[r2SCAN] Zr3Cu4 in I4/mmm: computed energy gap = 0.00 eV
[GW (G0W0@r²SCAN)] BaCaCdAs2 in No. 36: computed energy gap = 1.33 eV
[vdW-DF3-opt2] Y2AuZn in No. 6: computed energy gap = 0.00 eV
[HSE06] Rh2ZnPdBi8 in No. 139: computed energy gap = 0.00 eV
[optB88-vdW] Tl2TeBr6 in No. 128: computed energy gap = 1.94 eV; vs lab value: optical gap 2.06 eV (optical)
[r2SCAN] double perovskite Sr2YIrO6 in No. 14: computed energy gap = 0.00 eV
[HSE06] ordered CdSe0.5S0.5 in No. 122: computed energy gap = 1.79 eV
[HSE06] Zn2BiI in No. 123: computed energy gap = 0.00 eV
[r2SCAN] WRuRhPt in No. 47: computed energy gap = 0.00 eV
[LDA] B19 WIr in Pmma: computed energy gap = 0.00 eV
[r2SCAN] IrIn6 in No. 123, at 3 GPa: computed energy gap = 0.00 eV
[BLYP] Li2MgPbS4 in No. 82: computed energy gap = 1.18 eV
[HSE06] CsGaGeO4 in No. 173: computed energy gap = 5.18 eV
[HSE06] ZnCu2 in No. 227: computed energy gap = 0.00 eV
[HISS] Si2H2Cl4 in No. 14, at 6 GPa: computed energy gap = 5.94 eV
[HSE06] HgCd4STe4 in R3m, +0.8% biaxial strain in the (0001) plane: computed energy gap = 0.74 eV
[PBEsol+DMFT] Ti3Te4 in R-3m: computed energy gap = 0.00 eV
[HSE06] Ba5Ru2O9(O2) in No. 15: computed energy gap = 2.71 eV
[HSE06] Ba3Sr2CaTe6 in No. 12: computed energy gap = 2.27 eV
[HSE06] BiRhO3 in Cmcm: computed energy gap = 1.98 eV; vs lab value: BiRhO3 (Pnma): band gap 1.3 eV (powder, diffuse reflectance)
[PBEsol] YbHgSn in No. 186: computed energy gap = 0.00 eV
[PBE0] EuHCl in No. 129, +1% uniaxial strain along [110], other dimensions held: computed energy gap = 2.74 eV
[r2SCAN] Y2FeNiSi4 in No. 38: computed energy gap = 0.00 eV
[optB88-vdW] CoPS in No. 31, -1% uniaxial strain along [100]: computed energy gap = 0.00 eV; vs lab value: unstrained CoPS (pyrite-type derivative, tetragonal): band gap 0.4 eV (298 K)
[WC] CdGa in No. 187: computed energy gap = 0.00 eV
[r2SCAN] CaAg2F8 in No. 15: computed energy gap = 1.87 eV
[HSE06] C11H14O2S in No. 4: computed energy gap = 5.02 eV
[HSE06] Hf7Te in Fm-3m: computed energy gap = 0.00 eV
[r²SCAN+rVV10] C18H8N4Te2 in No. 12, at 1 GPa: computed energy gap = 0.00 eV
[HSE06] LiBaAs in No. 187: computed energy gap = 1.22 eV
[HSE06] Co5CrO12 in No. 2: computed energy gap = 2.16 eV
[HISS] SmLa2O4Br in No. 123: computed energy gap = 0.00 eV